DFT results

melilite-type CuBa$_2$Ge$_2$O$_7$ by r2SCAN and HSE06 → static k value 9.6; vs experimental value: static permittivity = 9.43 (polycrystal, 97% dense, Hakki-Coleman resonator)